Simulation summary

1. zinc-blende CuBr: rev-vdW-DF2 volume 22.9 Å³/atom [expt.: volume 23.09 Å³/atom (diffraction)]
2. Ag2CuBr6 [P21/c]: r2SCAN+rVV10 volume 26.6 Å³/atom
3. C₁₁H₁₀O₄ [#2]: r2SCAN+rVV10 volume 9.1 Å³/atom
4. Zn₂Cd₃Se₃Te₂ [#8]: PBEsol volume 27.8 Å³/atom
5. Sr4ZnAl [P4/mmm]: PET-OMat-S (machine-learned potential) volume 38.1 Å³/atom
6. CaAg₂GeCl₆ [#146]: LDA volume 23.1 Å³/atom
7. Mo₂MgO₄ [#227]: LDA volume 10.8 Å³/atom
8. Cu₃NiCo [#160]: r2SCAN volume 11.1 Å³/atom
9. Ga₆AgCa [#123]: r2SCAN volume 19.7 Å³/atom
10. Si₆CSn₂Ge₃ [#5], +1.6% biaxial strain in the (001) plane: HISS volume 20.8 Å³/atom
11. CaCdMg4Cu4 [P-1]: PBEsol volume 18.7 Å³/atom
12. Au₂AgPd₄ [#5], Imm2 order: EAM (force field) volume 15.6 Å³/atom
13. Sr₃BaC₈ [#5]: LDA (remark: doubtful: the cell isn't fully relaxed) volume 19.1 Å³/atom
14. MgPbAt4 [C2/m]: r2SCAN+rVV10 volume 41.4 Å³/atom
15. C16H12N2O8PtS4 [P-1], at 2 GPa: rVV10 volume 10.3 Å³/atom [expt.: C16H12N2O8PtS4 (P-1) at ambient pressure: volume 11.49 Å³/atom (173 K, diffraction)]
16. Y3Mg3Au2Ga [P-62m]: r2SCAN volume 22.7 Å³/atom
17. HgTl₂Se₂ [#55]: r2SCAN volume 31.4 Å³/atom
18. SnGe₃S₄ [#47], at 1 GPa: SevenNet-l3i5 (machine-learned potential) volume 21.1 Å³/atom
19. NaAs3O4I2 [Amm2]: HSE06 volume 17.9 Å³/atom
20. ZrHf₂GeO₈ [#82]: PBEsol0 volume 10.6 Å³/atom
21. GeSi5 [Imm2]: r2SCAN volume 20.5 Å³/atom
22. InAgYSr [#216]: r2SCAN volume 28.1 Å³/atom
23. HgInBF4 [C2/m]: r2SCAN+rVV10 volume 16.5 Å³/atom
24. MnCaOS [#186]: r2SCAN volume 17.8 Å³/atom
25. Sn₃MnNa₄S₈ [#166]: r2SCAN volume 21.0 Å³/atom
26. ZnHgTe₂ [#33]: PBEsol volume 31.0 Å³/atom
27. Cu₂AlRh [#25], -3% biaxial strain in the (001) plane: PBEsol volume 12.3 Å³/atom
28. CdPt₂Sc [#123], at 10 GPa: PBEsol volume 16.1 Å³/atom
29. SnPbSSe [#10], -1.5% uniaxial strain along [100]: LDA volume 25.7 Å³/atom
30. Al₄As₃Bi [#215]: PBEsol volume 24.9 Å³/atom
31. Cd3ZnSeTe3 [R3m]: Stillinger-Weber (force field) volume 30.9 Å³/atom
32. AlFeNa₂O₄ [#10]: r2SCAN+U volume 10.0 Å³/atom